Computed values

1. Ca2FeCo3Si2P2 in C2, -1.2% biaxial strain in the (001) plane: PET-MAD-S 1.6 (machine-learned potential) mean atomic volume 13.9 A^3/atom
2. rock-salt GaTe in Fm-3m, -0.5% uniaxial strain along [110]: LAK mean atomic volume 26.8 A^3/atom [expt.: unstrained GaTe (C2/m): volume = 29.94 Å³/atom (diffraction)]
3. barium zirconium molybdenum nitride (BaZrMoN$_4$) in P2$_1$/m: r2SCAN mean atomic volume 16.9 A^3/atom
4. Hg2Zn3S3Te2 in R3m: r²SCAN+D3(BJ)-ATM mean atomic volume 25.2 A^3/atom
5. silver technetium chloride (Ag$_3$TcCl$_8$) in C222: r²SCAN+rVV10 mean atomic volume 24.3 A^3/atom
6. Ti$_3$NSe in Cmcm: r2SCAN mean atomic volume 13.4 A^3/atom
7. tolovkite (IrSbS): r2SCAN mean atomic volume 18.7 A^3/atom [expt.: IrSbS (Pca21): volume = 18.23 Å³/atom (diffraction)]
8. RbB4CN3 in P-62m: r2SCAN mean atomic volume 14.4 A^3/atom